SrBiClO2 (Cmcm, 20 atoms per cell, powder X-ray diffraction) by measurement -> cell volume V 396 Å³
LaCd (B2 (CsCl type), Pm-3m, 2 atoms per cell) by measurement -> cell volume V 59.32 Å³
Na5Cr3F14 (P21/c, Z = 2, 293 K, diffraction) by measurement -> cell volume V 552.1 Å³
CaAl2Si6H10O21 (P21, Z = 2, diffraction) by measurement -> cell volume V 909.1 Å³
V3Al (D03 (pseudo-Heusler), Fm-3m, Z = 4, synchrotron x-ray diffraction) by measurement -> cell volume V 231.9 Å³
NpAs (NaCl type, Fm-3m, 8 atoms per cell) by measurement -> cell volume V 199.1 Å³
K2Pb(SO4)2 (R-3m, hexagonal axes, 39 atoms per cell, powder X-ray diffraction) by measurement -> cell volume V 545.2 Å³
Ba2BiSbO6 (Fm-3m, Z = 4, diffraction) by measurement -> cell volume V 631.5 Å³
Pr6S4N3Cl (Pnma, Z = 4, 293 K, diffraction) by measurement -> cell volume V 1238 Å³
DyCo3B2 (P6/mmm, Z = 1, X-ray diffraction) by measurement -> cell volume V 66.15 Å³
CrSb (hexagonal, P63/mmc, Z = 2, X-ray diffraction) by measurement -> cell volume V 81.79 Å³
Mn4Ta2O9 (P-3c1, Z = 2, powder, 295 K, X-ray diffraction) by measurement -> cell volume V 352.9 Å³
Mg4Rh7As6 (Im-3m, 34 atoms per cell, X-ray diffraction) by measurement -> cell volume V 524.8 Å³
Ca2As3Pb3ClO12 (P63/m, 42 atoms per cell, diffraction) by measurement -> cell volume V 639.8 Å³
HoPO4 (I41/amd, 24 atoms per cell, diffraction) by measurement -> cell volume V 284.6 Å³
B4C (R-3m, hexagonal axes, Z = 9) by measurement -> cell volume V 328.3 Å³
CeHg (CsCl type, Pm-3m, Z = 1, 298 K) by measurement -> cell volume V 55.52 Å³
EuPO4 (P21/c, Z = 4, diffraction) by measurement -> cell volume V 281.6 Å³
B4C (hR15, R-3m, hexagonal axes, 45 atoms per cell) by measurement -> cell volume V 330.9 Å³
AuCd (β, bcc, Pm-3m, 2 atoms per cell, phase stable above 100 °C) by measurement -> cell volume V 36.33 Å³
NiH10C4N2Cl2O2 (P21/c, Z = 2, 150 K, diffraction) by measurement -> cell volume V 486 Å³
CsTmSeCl2O3 (P21/c, 32 atoms per cell, diffraction) by measurement -> cell volume V 785.9 Å³
Na2Cu2TeO6 (C2/m, 22 atoms per cell, 200 K, diffraction) by measurement -> cell volume V 269.1 Å³
BaMn(CO3)2 (R-3m, hexagonal axes, Z = 3, powder X-ray diffraction) by measurement -> cell volume V 387 Å³
LaFePO (P4/nmm, 8 atoms per cell) by measurement -> cell volume V 133.5 Å³
LaCoPO (P4/nmm, 8 atoms per cell, 295 K, powder XRD) by measurement -> cell volume V 131.8 Å³
C11H11O2 (P-1, 48 atoms per cell, 296 K, diffraction) by measurement -> cell volume V 461.7 Å³
ZnH16C6N2Cl4O (P212121, 120 atoms per cell, 291 K, diffraction) by measurement -> cell volume V 1283 Å³
ZrSiO4 (I41/amd, 24 atoms per cell, diffraction) by measurement -> cell volume V 261.1 Å³
CaMnSn (P4/nmm, 6 atoms per cell, diffraction) by measurement -> cell volume V 150.8 Å³
ScBiO3 (Pnma, 80 atoms per cell, 300 K, diffraction) by measurement -> cell volume V 1099 Å³
CdSe (hexagonal, P63mc, Z = 2, single crystal) by measurement -> cell volume V 112.4 Å³